Simulation summary

MgCd₃Te₄ (I4̄2m)
functional: r2SCAN + spin-orbit coupling
valence-band split-off energy: 0.83 eV
hole-band spin splitting: 0.00 meV
magnitude of the conduction-band spin splitting: 0.00 meV

Na2BiPaO6 (R3)
functional: r²SCAN
electron density-of-states effective mass: 2.6 m0
electron effective density of states (Nc) at 300 K: 1e+20 per cm³
energy separation between the two lowest conduction bands: 1.43 eV
effective mass of holes: 1.1 m0
hole density-of-states effective mass: 3.3 m0
N_V (300 K): 1.5e+20 per cm³

SrUTaO₆ (P3̄1c)
functional: HSE06
size of the largest magnetic moment inside any uranium atomic sphere: 0.89 μ_B

Ti₄Mn₂N (Fd3̄m)
functional: r²SCAN
bulk modulus: 122 GPa

BaEu₂CoO₅ (Immm)
functional: HSE06
theoretical band gap E_g: 1.02 eV

Sc₄Nb₂Ga₃C₃ (C2/c)
functional: r²SCAN
⟨q_Bader⟩(Sc): 1.62 e
⟨q_Bader⟩(Nb): 1.36 e
⟨q_Bader⟩(Ga): -1.03 e
⟨q_Bader⟩(C): -2.04 e

SnGe7 (P-4m2)
functional: r²SCAN
lowest zone-center optical phonon frequency (negative if imaginary): 57.69 1/cm

GaSbO₃ (Cc)
functional: r²SCAN
C11: 165 GPa
C12: 64.9 GPa
C13: 9.3 GPa
C22: 131 GPa
C23: -8.0 GPa
C33: 49.7 GPa

CaLaRh₂N₂ (P4̄m2)
functional: r²SCAN
C_abs/V of a small sphere in water (400–700 nm): 28 μm²/μm³
C_abs/V of a small sphere in water (700–1350 nm): 6.8 μm²/μm³

InSe2 (Cmcm)
functional: r²SCAN
volume: 24.7 Å³/atom

interface of Zn₀.₆₂₅Cd₀.₃₇₅S₀.₄₃₇₅Se₀.₅₆₂₅ with Zn₀.₆₂₅Cd₀.₃₇₅S₀.₄₃₇₅Se₀.₃₇₅Te₀.₁₈₇₅, pseudomorphic on Zn₀.₆₂₅Cd₀.₃₇₅S₀.₄₃₇₅Se₀.₃₇₅Te₀.₁₈₇₅(001)
functional: HSE06 + spin-orbit coupling
conduction band step from Zn₀.₆₂₅Cd₀.₃₇₅S₀.₄₃₇₅Se₀.₅₆₂₅ to Zn₀.₆₂₅Cd₀.₃₇₅S₀.₄₃₇₅Se₀.₃₇₅Te₀.₁₈₇₅: 0.0664 eV
valence band step from Zn₀.₆₂₅Cd₀.₃₇₅S₀.₄₃₇₅Se₀.₃₇₅Te₀.₁₈₇₅ to Zn₀.₆₂₅Cd₀.₃₇₅S₀.₄₃₇₅Se₀.₅₆₂₅: -0.343 eV
theoretical E_g(Zn₀.₆₂₅Cd₀.₃₇₅S₀.₄₃₇₅Se₀.₅₆₂₅): 2.10 eV
theoretical E_g(Zn₀.₆₂₅Cd₀.₃₇₅S₀.₄₃₇₅Se₀.₃₇₅Te₀.₁₈₇₅): 1.82 eV

UOS (P4/nmm)
functional: r²SCAN
spin polarization of the current: 100 %

tetra-auricupride (AuCu), under uniaxial strain of +2% in the [110] direction
functional: PET-OMat-S (machine-learned potential)
volume: 14.9 Å³/atom
expt.: unstrained AuCu (P4/mmm): volume 14.39 Å³/atom (diffraction)

modderite (CoAs), As(3d) photoemission peak, reference: arsenic, in space group 166
functional: r²SCAN
binding energy E_B (E_F = 0): 41.15 eV
BE shift: -0.55 eV
core-level binding energy shift due to initial-state effects: -0.33 eV
screening contribution to the core-level shift: -0.22 eV

(NH₄)₂MgF₄ (P2₁/c)
functional: r2SCAN+rVV10
2p-projected electron count per N site in the occupied bands: 4.2
normalized first moment of the occupied N 2p projected density of states about the VBM: -5.49 eV
1s-projected electron count per H site in the occupied bands: 0.5
normalized first moment of the occupied H 1s projected density of states about the VBM: -5.63 eV
2p-projected electron count per F site in the occupied bands: 5.8
normalized first moment of the occupied F 2p projected density of states about the VBM: -1.11 eV

VCrAl (P3̄m1), double counting: fixed, bands: r2scan, kelvin: 600
functional: r2SCAN+DMFT at 600 K with a fixed double counting, paramagnetic
paramagnetic DMFT band gap: 0.0 eV
long-time μ_loc (DMFT): 1.62 μ_B
instantaneous on-site magnetic moment m_inst (DMFT): 2.57 μ_B

MgYSn2 (I4/mmm)
functional: PBEsol
lowest zone-center optical phonon frequency (negative if imaginary): 103.3 1/cm
phonon-limited basal-plane resistivity at 300 K: 18.70 μΩ-cm
phonon-limited resistivity along the c axis at 300 K: 18.14 μΩ-cm
λ: 0.415
electron mean free path (EMFP) at 300 K: 8.202 nm

NbNi₄Rh(111) (F4̄3m), top layer 3 Ni, then Rh
functional: r²SCAN
WF: 4.66 eV

Sc₆Zr₂Ag(101̄0) (P6̄2m), film thickness 14.6 Å
functional: r²SCAN
DOS within ~0.2 eV of E_F: 1.374 states/eV per atom

SrMo₂O₂(P₂O₇)₂(001) (P2₁/c), top layer O, then O, P and O, from the bulk band edges
functional: r2SCAN+U
surface electron affinity: 5.40 eV

WAlO₄ (C2/m), biaxially strained by -1% in the (001) plane
functional: HSE06
unit-cell edge length a: 9.005 Å
b-axis length: 5.650 Å
c lattice constant: 4.597 Å
density: 7.812 g/cm^3
mean nearest-neighbour distance: 1.892 Å
shortest O–X distance (X in the first shell): 1.884 Å
expt.: WAlO4 (C2/m): a = 9.069, b = 5.705, c = 4.541 Å (X-ray diffraction, on the paper's own axes); unstrained WAlO4 (C2/m): density 7.69 g/cm³ (single crystal)

Zn₃AsBr₃ (Pm)
functional: r²SCAN
average distance d_avg from Br to the 2 nearest atoms: 2.536 Å

InP/amorphous Ta₀.₉Sr₀.₁O₁.₇₁N₀.₄₃ interface
functional: r2SCAN with hybrid band edges
remark: a learned potential made the glass; this method failed its lab check
conduction band offset (Ta₀.₉Sr₀.₁O₁.₇₁N₀.₄₃ relative to InP): 1.548 eV
valence band offset (barrier for holes): 1.48 eV

t-HfO₂(001)/MnF₂(100)
functional: r2SCAN+rVV10
work of separation W_sep: 1.55 J/m^2
minimum distance across the interface d_min: 2.00 Å
interface dipole barrier: 1.11 eV